Simulation summary

MgMo2O4 in Fd-3m; r²SCAN+U; stabilization energy of the lowest collinear or noncollinear state relative to the ferromagnet 217 meV per magnetic atom
Y2Ag6Al in P-3m1; r2SCAN; Drude plasma energy ħΩ_p 4.39 eV; √⟨v_F²⟩ 6.11 ×10⁵ m/s; electrical resistivity times electron MFP 17.4 ×10⁻¹⁶ Ω m²; smallest principal plasma frequency 4.00 eV; highest plasma frequency ωp in any direction 5.08 eV; electrical resistivity times electron mean free path (ρ·λ) for transport along the best axis 14.0 ×10⁻¹⁶ Ω m²
C6F8 in P2_1/c, no. 14; r²SCAN+D4; average volume per atom 12.3 Å^3/atom [observed: volume 12.88 Å³/atom (100 K, diffraction)]
Ni12Be7 in R-3, no. 148; r2SCAN; max. atomic moment 0.28 μB; μ0M 0.16 T; abs(P(EF)) 46 %; energy by which FM order is favored over the best competing order 4 meV per magnetic atom
germanium disulfide in Fdd2, no. 43, +1.6% uniaxial deformation along [010]; PBEsol; strain-induced change in total energy 1.028 meV/atom; uniaxial tensile stress (negative in compression) 0.747 GPa
MgTa2O6 in P42/mnm; r2SCAN; Froehlich coupling parameter of the electron polaron 3.19; electron polaron binding energy 292 meV; electron polaron effective mass 3.8 m0; Fröhlich coupling constant α for holes 3.20; binding energy of the hole polaron 293 meV; polaronic hole mass 3.9 m0
KTlFeBr5 in C2/c, no. 15; r²SCAN+U+rVV10 shifted to the HSE06 gap; long-wavelength refractive index 1.96; electronic dielectric constant 3.83; index of refraction at 589 nm 2.13; birefringence Δn at long wavelengths 0.109; 589 nm birefringence 0.184; optical absorption edge at 1 μm⁻¹ (direct transitions only) 2.55 eV
FeON in I4/mmm, no. 139; r2SCAN; elastic stiffness constant C11 254 GPa; elastic stiffness constant C12 59.4 GPa; elastic stiffness constant C13 111 GPa; elastic stiffness constant C33 397 GPa; elastic stiffness constant C44 35.5 GPa; elastic stiffness constant C66 50.8 GPa
C4H21NO6 in P2_1/m, no. 11; r²SCAN+D3(BJ) (remark: doubtful); hole effective mass mh* harmonically averaged over directions 4.812 m0
ordered Mg0.8Hg0.2S in R3m, no. 160, S interstitial, Δμ at the growth limit of lowest defect ΔHf; r²SCAN with HSE06 band edges; charge-state +2 formation energy (EF at the VB maximum) 0.65 eV; charge-state +1 formation energy (EF at the VB maximum) 1.32 eV; charge-state 0 formation energy (EF at the VB maximum) 1.34 eV; charge-state -2 formation energy (EF at the VB maximum) 6.12 eV
PoAsBr in P3m1; r²SCAN+rVV10; calculated band gap 0.32 eV
Rb3Na3MnBr8 in R-3m, no. 166; r²SCAN+U+rVV10; net magnetic moment μ 0.33 μB/atom
Cs2SeCl2F4 in I4/mmm, no. 139; r²SCAN + SOC; magnitude of the valence-band spin splitting 0.00 meV; valence-band spin-splitting coefficient α 0.00 eV Å; spin splitting of the conduction band 0.00 meV; spin-splitting parameter α of the conduction band 0.00 eV Å
Ca4MgN in Cmcm, no. 63; r²SCAN+rVV10; nitrogen electric field gradient (Vzz) 1.11 ×10²¹ V/m²; (Vxx − Vyy)/Vzz at the N site 0.21; N quadrupolar coupling magnitude 0.551 MHz; highest nuclear quadrupole resonance frequency of nitrogen 0.443 MHz
amorphous Sb–Te–Se (37 at.% Sb, 55 at.% Te and 8 at.% Se); r²SCAN+rVV10 (remark: a learned potential made the glass); density (d) 5.818 g/cc; elastic modulus 20.937 GPa; average number of nearest neighbors per atom 2.707; mean bond distance 2.880 Å; formation energy E_f -0.019 eV/atom
HgTeF6 in P-31c, no. 163; r2SCAN; ΔEf -1.89 eV/atom
NaGaGeO4 in Pna2_1, no. 33; r2SCAN; average volume per atom 14.2 Å^3/atom
V2RhIr9 in P4/mmm, no. 123; r2SCAN; average interband dielectric loss factor ε″ over the 800–2500 nm band 83
Sr2Sc2O5(111) in C2/m, no. 12; r2SCAN (remark: perhaps lowered by a distortion); surface energy γ 0.89 J m⁻²
GaNbO4 in I-4; r²SCAN+rVV10 (remark: without LO-TO splitting); ω_max(Γ) 1011 cm^-1
TaVP in Pnma, no. 62; r2SCAN; width of the energy range where the principal components of Re ε differ in sign 0.00 eV; average interband dielectric loss factor ε″ over the 800–2500 nm band 45
Zn12AuHf11O36 in P1, no. 1; HSE06; theoretical density 8.42 g/cc; energy above the lowest-energy combination of other phases 103 meV/atom
Sc2ZrSn in P4/mmm, no. 123; r2SCAN; imaginary part of the interband dielectric function at 0.5 eV 61; imaginary part of the interband dielectric function at 0.75 eV 45; imaginary part of the interband dielectric function at 1 eV 33; imaginary part of the interband dielectric function at 1.25 eV 22; imaginary part of the interband dielectric function at 1.5 eV 18; imaginary part of the interband dielectric function at 2 eV 11
Pt2NiGa in P4/mmm, no. 123; MACE-MPA-0 (machine-learned potential); lowest optical phonon frequency at Γ (imaginary shown as negative) 83.94 cm^-1
Co2ClF3 in C2/m, no. 12; r²SCAN+U+rVV10; ΔEf -1.93 eV/atom
Sr2CaRh4As3 in P-4m2, no. 115; r2SCAN; Bader volume averaged over Sr sites 17.6 Å^3; Bader volume averaged over Ca sites 12.4 Å^3; Bader volume averaged over Rh sites 21.3 Å^3; Bader volume averaged over As sites 20.9 Å^3
RbBrO3 in R3m; r2SCAN; ΔEf -0.68 eV/atom [observed: formation enthalpy -364 kJ/mol (hexagonal, 298 K)]
Y6AsTe5 in C2/m, no. 12; r²SCAN+rVV10; imaginary part of the interband dielectric function at 0.5 eV 66; imaginary part of the interband dielectric function at 0.75 eV 40; imaginary part of the interband dielectric function at 1 eV 20; imaginary part of the interband dielectric function at 1.25 eV 9.2; imaginary part of the interband dielectric function at 1.5 eV 5.5; imaginary part of the interband dielectric function at 2 eV 3.4
Cu contact to Si(110); r2SCAN; interface energy per unit area 0.858 J m⁻²
Li2Cr3PaN6 in C2/m, no. 12; r2SCAN; Cr–N nearest-neighbor distance 1.96 Å; Li–N nearest-neighbor distance 2.19 Å; Pa–N nearest-neighbor distance 2.20 Å
Y2IrAl4Ge2 in I4/mmm, no. 139; r2SCAN; a-axis resistivity at room temperature 21 micro-ohm cm; ρc(300 K) 77 micro-ohm cm
Sr2Mg(BO3)2 in C2/m, no. 12; r2SCAN; 2p orbital population per B atom (occupied states) 1.0; normalized first moment of the occupied B 2p projected density of states about the VBM -4.26 eV; 2p orbital population per O atom (occupied states) 5.2; normalized first moment of the occupied O 2p projected density of states about the VBM -2.52 eV